At the r2SCAN+rVV10 level, a PbI₂ (0001) [P6₃mc] [4H polytype]/VS₄ (11-1) [C2/c] junction shows a separation work of 0.203 J m-2, a shortest film–substrate distance of 3.66 Å and an interfacial dipole energy of -0.0115 eV.
According to r2SCAN with HSE06 band edges, Cu on the Cd site in wurtz-stannite copper cadmium tin sulphide has an E(0/−) - E_VBM of 0.11 eV and an E_CBM - E(0/−) of 1.02 eV.
According to DFT (r2SCAN), Na₄Pu₃MoN₈ (space group No. 8) has a ΔE_hull of 55 meV per atom, a cohesive energy (E_coh) of 4.47 eV per atom, a density ρ of 7.66 g cm⁻³ and a formation energy E_f calculated with spin–orbit coupling (SOC) of -0.892 eV per atom.
At the r2SCAN+U+rVV10 level, TlCaVBr₆ (space group No. 15) shows a magnetic moment of 0.22 μ_B/atom.
At the r2SCAN with HSE06 band edges level, Si on B's site in CaB4S7 (space group Pmn21) (site 4b at 0.12 0.67 0.37, in the growth that favours it most) shows a defect formation energy E^f for a mid-gap Fermi level of 1.54 eV.
In the lab, Sr2GaNbO6 (I4/m) shows a band gap of 3.8 eV (powder, diffuse reflectance). At the DFT (r2SCAN) level, Sr₂GaNbO₆ (space group No. 87) shows a calculated Eg of 3.90 eV.
At the DFT (r2SCAN) level, ErCuAl (space group No. 189) shows an Er 5d contribution to N(EF) in states per eV per Er atom of 0.85, a Cu 3d contribution to N(EF) in states per eV per Cu atom of 0.093 and an Al 3p contribution to N(EF) in states per eV per Al atom of 0.51.
At the r2SCAN+U shifted to the HSE06 gap level, MgFeSnF₆ (space group No. 5) shows a long-wavelength refractive index of 1.64, an ε∞ of 2.67, a refractive index at 589 nm of 1.67, an optical anisotropy Δn in the long-wavelength limit of 0.008, a birefringence at 589 nm of 0.010 and a V-number of 27.